formula	symmetry	case	method	result	experiment
Gd2S3-type yttria	No. 62	-	hybrid DFT (HSE06)	mean atomic volume 12.7 Å³ per atom	Y2O3 (Ia-3): volume = 15.07 Å³/atom (298 K, diffraction)
Sc4Zn	No. 12	(010) surface plane	DFT-PBEsol	work function 3.24 eV	-
Pu2Br4F	No. 166	-	r2SCAN+U	DOS at EF 1.36 per eV per atom	-
RhMgIn3	No. 221	-	OFR2	near-Fermi-level density of states (DOS, window half-width ≈ 0.2 eV) 0.472 states/eV per atom	-
Sr2V3O8	C2/m	-	r2SCAN+U	energy above the ground-state hull 71 meV atom⁻¹; crystal density 4.46 g cm⁻³	-
RaCo2(PO4)2·H2O	No. 5	-	r2SCAN+U	separation of the two highest valence bands in the VBM spin channel 0.01 eV	-
ScHfN2	No. 141	spin-orbit: if heavy	Eliashberg theory (on r2SCAN's linear response, with PBEsol's spin-orbit correction)	ξ0 (clean limit, r2SCAN + any SOC correction) 425 nm; superconducting gap variation across the Fermi surface (r2SCAN, SOC-corrected where applicable) 49 %; r2SCAN λ⟨ω²⟩ with spin-orbit correction where applied 1046 meV²	-
ZrPdAu	No. 107	-	DFT (r2SCAN)	imaginary part of the interband dielectric function at 0.5 eV 0.06; imaginary part of the interband dielectric function at 0.75 eV 2.3; imaginary part of the interband dielectric function at 1 eV 11; imaginary part of the interband dielectric function at 1.25 eV 18; imaginary part of the interband dielectric function at 1.5 eV 11; imaginary part of the interband dielectric function at 2 eV 15	-
WFe2Ni6	No. 12	-	DFT (r2SCAN)	N(EF) with SOC 0.89 per eV per atom; cohesive energy Ec including the spin-orbit interaction 4.87 eV atom⁻¹	-
monocalcium aluminate-II	-	-	hybrid DFT (HSE06)	computed bandgap 6.26 eV	-
AgCu4(AsO4)3	No. 15	-	DFT (r2SCAN)	rms displacement of As along the a axis at 298 K 0.077 angstrom; As rms displacement from equilibrium along b, ⟨u_b²⟩^(1/2), at 298 K 0.066 angstrom; 298 K rms displacement ⟨u_c²⟩^(1/2) of arsenic atoms 0.088 angstrom; rms displacement of O along the a axis at 298 K 0.093 angstrom; O rms displacement from equilibrium along b, ⟨u_b²⟩^(1/2), at 298 K 0.092 angstrom; 298 K rms displacement ⟨u_c²⟩^(1/2) of oxygen atoms 0.123 angstrom	-
Sc3SbTe3	No. 214	temperature: 1200	PET-MAD	maximum minus minimum axial CTE (300–1200 K, uMLIP MD) 0.0 ppm/°C	-